Hf1 Zr3 (P6₃/mmc, No. 194), (20-21) surface plane | r2SCAN (remark: on (20−21), next to Zr) | r2SCAN activation energy for dissociation of adsorbed H₂: 0.02 eV | ETS(H₂ dissociation, r²SCAN): -0.48 eV
B1 Nb1 Ni2 O6 (Pnma, No. 62), evaluated at temperature T = 300 K | r2SCAN+U | median mean free path (MFP) of heat-conducting phonons: 76 nm | median phonon group velocity (heat-carrying modes): 3.7 km s⁻¹ | τ_median of heat-conducting phonons: 17 ps
Na5CuAs2 (P63/mmc) | r2SCAN | As NQCC (absolute value): 1.09 MHz | max. NQR freq. (As): 0.546 MHz
O4 Pt1 Rh1 (P2/m, No. 10) | r2SCAN | magnetic polarization J: 0.18 T | spin polarization P at the Fermi energy: -87 %
C₃H₃BrO₂ (Cmc2₁, No. 36), pressure: 2 GPa | r2SCAN+D3(BJ) (remark: doubtful) | electron effective mass: 2.66 m₀
Sb2 Sn1 Te4 (R-3m, No. 166), Pt dopant on a Sb site (Pt_Sb), 1 out of 8 | TASK | theoretical maximum bandgap in the neighbourhood of the Fermi energy: 0.212 eV | theoretical HOMO-LUMO energy gap ΔEHL: 0.000 eV
As4 Se8 Si1 (F-43m, No. 216) | r2SCAN+SOC (remark: The undoped crystal's own electrons and holes change the coefficient by 10 μV/K or more up to 10¹⁸ per cm³ at 600 K and up to 10¹⁹ at 900 K, and the second set's often at heavier doping and lower temperature too. Those values, of which some even have their sign reversed, hang on the gap, and on giving electrons and holes the same relaxation time. r2SCAN usually makes a gap too narrow. HSE06 gives these bands a gap of 0.98 eV) | intrinsic Seebeck coefficient at 600 K: -241 uV/K | intrinsic Seebeck coefficient at 900 K: -165 uV/K
Ni1 P4 Ru1 (P2/m, No. 10) | r2SCAN | volume-normalized absorption cross section of a small nanosphere in water (400–700 nm): 7.4 μm²/μm³ | volume-normalized absorption cross section of a small nanosphere in water (700–1350 nm): 3.5 μm²/μm³
Co2 Ta1 (Fd-3m, No. 227), -4.5% uniaxial strain parallel to [111] | r2SCAN | N(E) within ~0.2 eV of EF: 1.026 states/eV per atom | degree of spin polarisation around EF: 1.94 % | max. atomic spin moment ms: 1.491 μ_B
C4H10N14O3 (P-1) | r2SCAN+rVV10 | average volume per atom: 8.9 Å³/atom; vs measured: volume = 9.37 Å³/atom (236 K, diffraction)
Cu1 Ge1 P2 (I-42d, No. 122), +1% biaxial strain parallel to (001) | PET-OMat-S (machine-learned potential) | average volume per atom: 19.2 Å³/atom
Ba2 Mn1 Se3 (Pnma, No. 62) | r2SCAN+rVV10 (remark: without LO-TO splitting) | highest phonon wavenumber at q = 0 (without LO–TO splitting): 235 cm^-1
PtTeO4 (I-4) | HSE06 | theoretical smallest direct gap: 1.860 eV
Y2Ag (Cmcm) | r2SCAN | ħω_p: 3.25 eV | r.m.s. Fermi speed: 3.49 ×10⁵ m/s | ρ0 × λ: 17.2 ×10⁻¹⁶ Ω m² | plasma frequency along the direction where it is lowest: 2.33 eV | ħω_p (max): 3.80 eV | resistivity–mean free path product along the best axis: 11.5 ×10⁻¹⁶ Ω m²
Ir1 Rh1 (P4/mmm, No. 123) | optB86b-vdW | ρλ figure of merit for basal-plane transport: 3.626 10⁻¹⁶ Ω m² | product of resistivity and electron mean free path along the c direction: 3.846 10⁻¹⁶ Ω m²
As1 Co2 N1 Sr1 (Cmcm, No. 63) | r2SCAN | normalized volume derivative of the magnetic moment, (V/M)(dM/dV): 1.68 | incompressibility K: 93.4 GPa
As2 Au1 Cu1 Sr2 (P-6m2, No. 187) | r2SCAN | number of 4p electrons per arsenic atom in filled states: 4.6 | As 4p-band center vs. EF (occupied states): -3.37 eV
Mo2 S3 Te1 (P3m1, No. 156) | r2SCAN+rVV10 and r2SCAN | elastic modulus c11: 205 GPa | elastic modulus c12: 50.1 GPa | elastic modulus c13: 11.3 GPa | elastic modulus c33: 50.7 GPa | elastic modulus c44: 16.1 GPa | elastic modulus c14: 0.0 GPa
beta′-NbRu | r2SCAN | Ru NQCC (absolute value): 43.0 MHz | max. NQR freq. (Ru): 12.9 MHz
CoV2Te6 (C2/m) | r2SCAN+rVV10 | density of electronic states at εF: 0.49 per eV per atom
C3H5N5O6 (P-1) | r2SCAN | r2SCAN gap without SOC: 2.81 eV
Ag6 In1 Sb1 (P-6m2, No. 187) | r2SCAN | density of states at the Fermi level with spin-orbit coupling: 0.24 per eV per atom
Cl3 Na2 Tl1 (Pmc2₁, No. 26) | HSE06 | theoretical energy gap: 4.09 eV
scheelite-type BaWO₄, evaluated at temperature T = 300 K | r2SCAN | phononic part of the thermal conductivity for heat flow along the crystallographic a axis: 2.6 W m⁻¹ K⁻¹ | b-axis lattice thermal conductivity: 2.6 W m⁻¹ K⁻¹ | LTC along the c-axis: 2.2 W m⁻¹ K⁻¹; vs measured: thermal conductivity = 2.32 W/(m K) (in the basal plane, at 323 K, by the laser flash method, on a single crystal), thermal conductivity = 2.256 W/(m K) (single crystal, along c, 323.15 K, laser flash diffusivity with measured specific heat and density)
Ac1 F1 O1 (R-3m, No. 166) | r2SCAN | ΔHf: -4.13 eV atom⁻¹
rutile MgF₂ (P4₂/mnm, No. 136), (110) surface plane, 9.8 Å thick layer | PBEsol | E_vac − E_CBM: 2.90 eV
CrS2 (P-3m1) | LDA (remark: doubtful: it includes the strain energy of another functional's geometry) | ΔHf: -0.64 eV atom⁻¹
Hf1 Sb6 Y5 (C2/m, No. 12) | r2SCAN+rVV10 | imaginary part of the dielectric constant due to interband transitions at 0.5 eV: 3.5 | imaginary part of the dielectric constant due to interband transitions at 0.75 eV: 5.2 | imaginary part of the dielectric constant due to interband transitions at 1 eV: 8.5 | imaginary part of the dielectric constant due to interband transitions at 1.25 eV: 8.8 | imaginary part of the dielectric constant due to interband transitions at 1.5 eV: 9.8 | imaginary part of the dielectric constant due to interband transitions at 2 eV: 13
C₁₅H₁₃ClO₄ (P-1, No. 2) | r2SCAN+rVV10 | average volume per atom: 9.4 Å³/atom
Ta2VAlN2 (P4/nmm) | PET-MAD-S 1.6 (machine-learned potential) | lowest optical phonon frequency at Γ (imaginary shown as negative): 58.21 cm^-1
Cu2 S4 V1 (P-42m, No. 111), +2.4% (001) biaxial strain, out-of-plane dimension fixed | r2SCAN+D3(BJ) | N(E) within ~0.2 eV of EF: 0.792 states/eV per atom | elastic strain energy: 8.527 meV per atom | half-trace of the in-plane stress tensor (compression negative): 2.586 GPa
emplectite (BiCuS₂), S-site vacancy (V_S), crystallographic site 4c, frac. coords. [0.38, 0.25, 0.68] | HSE06 (remark: further charges may be stable) | E(0/2+) - E_VBM: 0.44 eV | E_CBM - E(0/2+): 0.86 eV